Task: estimate the r²SCAN result for CaPtGa3 (Cmcm, #63).
Answer: mean Ca Bader volume 14.0 Å3, mean Pt Bader volume 26.8 Å3 and mean Ga Bader volume 18.1 Å3

Q: What does r²SCAN give for Ta5Ga3 (I4/mcm, #140)?
A: The ħω_p is 3.60 eV, the Fermi velocity vF (rms) is 3.89 ×10⁵ m/s, the product of resistivity and mean free path is 15.7 ×10⁻¹⁶ Ω m², the smallest intraband plasma frequency is 3.16 eV, the largest principal plasma frequency is 3.80 eV and the ρλ product along the best axis is 13.9 ×10⁻¹⁶ Ω m².

Task: estimate the GGA-PBEsol result for Li3AsSSe3 (Cm, #8).
Answer: conduction-band effective mass 0.89 m0

Q: What does HSEsol give for orthorhombic lanthanum gallate (Pnma, #62)?
A: The computed band gap is 5.66 eV.
Measurements on it find a band gap of 4.4 eV.

Task: estimate the PBE0@PBE result for W2S2SeTe (P3m1, #156) (-1% isotropic strain within the (0001) plane).
Answer: computed smallest valence-to-conduction band gap at the same k-point 2.704 eV

Q: What does optB86b-vdW give for TiSnSe4 (P-3m1, #164)?
A: The computed band gap is 0.00 eV.

Q: What does r²SCAN give for ZrAuZn3 (P21/m, #11) (remark: metallic, and in good metals electrons carry most of the heat)?
A: The ratio of bulk modulus to shear modulus is 2.47, the speed of longitudinal sound waves is 4.37 km s⁻¹, the S-wave velocity VS is 2.24 km s⁻¹, the Debye velocity is 2.51 km s⁻¹, the characteristic Debye temperature Θ is 295 K and the κph,min is 0.77 W/m-K.

Task: estimate the derived from AMSET without the carriers' screening of phonons (r2SCAN's bands fitted to HSE06's, with spin-orbit coupling), and from the phonons' Boltzmann equation (r2SCAN+rVV10) result for indium monotelluride (InTe) (P63/mmc, #194) (temperature: 300).
Answer: peak p-type ZT at 600 K with the lattice thermal conductivity scaled from 300 K 0.19

Task: estimate the r²SCAN result for Sc2Mn2Fe15 (R-3m, #166).
Answer: Vzz at the Sc nucleus 1.67 ×10²¹ V/m², Sc quadrupolar asymmetry parameter ηQ 0.00, abs(CQ) for Sc 8.86 MHz, highest nuclear quadrupole resonance frequency of scandium 1.90 MHz, Vzz at the Mn nucleus 6.07 ×10²¹ V/m² and Mn quadrupolar asymmetry parameter ηQ 0.00

Task: estimate the r2SCAN+rVV10 shifted to the HSE06 gap result for C5H8N6O (P-1, #2).
Answer: index of refraction at 589 nm along a principal axis tilted 20° from b 1.51, refractive index for 589 nm light polarised at an angle of 44° to the a-axis 1.99 and refractive index (589 nm, 26° from c) 2.03

Task: estimate the GAM result for In2Al5Sb7 (R3m, #160).
Answer: conduction-band effective mass 0.03 m0

Q: What does r2SCAN+rVV10 give for MgZnTe2 (P-4m2, #115)?
A: The density ρ is 4.66 g/cm^3, the formation energy ΔEcp relative to the most competing phases is 21 meV per atom and the E_coh is 2.89 eV per atom.

Q: What does r²SCAN give for Sr2CaO3 (Fddd)?
A: The mean Sr Bader volume is 16.6 Å3, the mean Ca Bader volume is 12.3 Å3 and the mean O Bader volume is 16.9 Å3.

Task: estimate the r²SCAN result for Ba2Pd6GeSb (C2/m, #12).
Answer: ε′(633 nm) 2.4 and imaginary relative permittivity (2nk) at 633 nm 18

Task: estimate the r²SCAN result for VPd2Pt (P21/m).
Answer: Vzz at the V nucleus 2.62 ×10²¹ V/m², V quadrupolar asymmetry parameter ηQ 0.77, abs(CQ) for V 3.30 MHz and highest nuclear quadrupole resonance frequency of vanadium 0.662 MHz

Q: What does r²SCAN give for Y4CTeSe2 (P2/m, #10)?
A: The imaginary dielectric function ε2 (interband only) at 0.5 eV is 26, the imaginary dielectric function ε2 (interband only) at 0.75 eV is 11, the imaginary dielectric function ε2 (interband only) at 1 eV is 10, the imaginary dielectric function ε2 (interband only) at 1.25 eV is 5.6, the imaginary dielectric function ε2 (interband only) at 1.5 eV is 5.6 and the imaginary dielectric function ε2 (interband only) at 2 eV is 5.1.

Task: estimate the r²SCAN result for a neutral La monovacancy in LaRhGe (Pnma, #62) (La-rich chemical potentials).
Answer: formation energy E_f 2.94 eV

Task: estimate the r²SCAN result for CaAc2RhO6 (P21/c, #14).
Answer: effective valence band density of states (300 K) 4.2e+20 per cm³, valence-band separation Ev1 − Ev2 within the VBM spin channel 0.00 eV and absolute energy difference between the majority- and minority-spin VBMs 0.22 eV

Task: estimate the HSE result for a B dopant on a Ga site complexed with an As monovacancy in zinc blende gallium arsenide (remark: the host may rearrange around B_Ga–v_As(-1); B_Ga–v_As can rearrange into a lower defect).
Answer: metastable acceptor level (0/-1) above Ev 0.96 eV and metastable acceptor level (0/-1) below Ec 0.39 eV

Task: estimate the r2SCAN shifted to the HSE06 gap result for SrTcN3 (C2/c, #15).
Answer: refractive index extrapolated to infinite wavelength 2.63, high-frequency dielectric constant 6.92, refractive index at 589 nm 2.97, Δn(λ → ∞) 0.178, birefringence at 589 nm 0.328 and photon energy at which the direct absorption coefficient reaches 1 μm⁻¹ 2.61 eV

Q: What does HSE give for Ba2Nb2O7 (C2/m, #12)?
A: The computed band gap is 5.81 eV.

Q: What does LAK give for In3PS3 (Pmn21, #31)?
A: The density ρ is 4.00 g/cm^3.
Experiment gives In3PS3 (cubic) a density of 4.99 g/cm³.

Q: What does r²SCAN give for V3Mo3Sb2 (R32, #155)?
A: The average volume per atom is 15.6 Å³ per atom.

Task: estimate the r²SCAN result for Mg2Zn2In (P4/mbm).
Answer: reflectance dip wavelength 550 nm and reflectance at the local minimum of the reflection spectrum 64 %